Computed values

According to vdW-DF-cx, Cu2 Se4 Ti1 Zn1 in I-42m has a ΔEf of -0.5 eV atom⁻¹.
At the r2SCAN level, AgAu5 in P-62m (remark: metallic, and in good metals electrons carry most of the heat) shows an electronic heat conductivity λe at room temperature by the Wiedemann–Franz–Lorenz law of 190 W/m-K, a B/G of 5.51, a longitudinal sound velocity vL of 3.21 km s⁻¹, a transverse sound velocity of 1.23 km s⁻¹, an average acoustic velocity of 1.39 km s⁻¹, a characteristic Debye temperature Θ of 159 K and a minimum lattice thermal conductivity κ_min of 0.47 W/m-K.
According to r2SCAN+U, the (100) surface of CaCr2O4 in Pnma (ending in Ca over O) has a m_loc of the uppermost Cr sites of 2.33 Bohr magnetons.
According to r2SCAN, TmCoSi2 in Cmcm has a plasma frequency ωp of 4.85 eV, an rms Fermi velocity ⟨v_F²⟩^(1/2) of 5.83 ×10⁵ m/s, a figure of merit ρ0λ of 12.5 ×10⁻¹⁶ Ω m², a min. plasma freq. of 2.82 eV, a highest plasma frequency ωp in any direction of 6.00 eV and a product of resistivity and electron mean free path along the most favourable axis of 8.32 ×10⁻¹⁶ Ω m².
At the r2SCAN level, Au6 Ca2 Sn3 in P-62m shows a L* of 83, an a* coordinate in CIELAB color space of -6, a CIE 1976 b* coordinate of 12 and a C*ab of 13.
According to r2SCAN, BeGeAsP in Cc has a ΔEf of -0.3 eV atom⁻¹.
At the r2SCAN+rVV10 level, As1 K1 Mn2 Te1 in I4mm shows an atomic volume of 26 A^3/atom.
At the r2SCAN level, Cu2 Ga2 Hf1 Zr1 in P-6m2 shows an ε1 at 633 nm of 0.81 and an imaginary part of the dielectric function at 633 nm of 19.
In experiments on Pr2O3 (P321), the volume is 15.40 Å³/atom (diffraction). At the MS2 level, A-type praseodymium(III) oxide shows an atomic volume of 16 A^3/atom.
According to r2SCAN, Mg3 Nb2 O8 in Cmce has an electron effective mass mn* (density of states) of 4.9 mₑ, a conduction band effective density of states Nc at room temperature of 2.7e+20 cm^-3, an energy separation between the two lowest conduction bands of 0.03 eV, an effective hole mass of 5.2 mₑ, a hole density-of-states effective mass of 7.7 mₑ and a NV (300 K) of 5.4e+20 cm^-3.
According to r2SCAN, Ca2 Pt4 Sb1 Sn3 in P-4m2 has a hyperbolic bandwidth of 0.00 eV and a mean imaginary dielectric constant ε₂ due to interband transitions at wavelengths of 800 to 2500 nm of 39.
According to r2SCAN, Au1 Pd1 Rh1 Y1 in Pmmm has an Y 4d partial density of states at the Fermi level per eV per Y atom of 0.32, a Rh 4d partial density of states at the Fermi level per eV per Rh atom of 0.94, a Pd 4d partial density of states at the Fermi level per eV per Pd atom of 0.23 and an Au 5d partial density of states at the Fermi level per eV per Au atom of 0.12.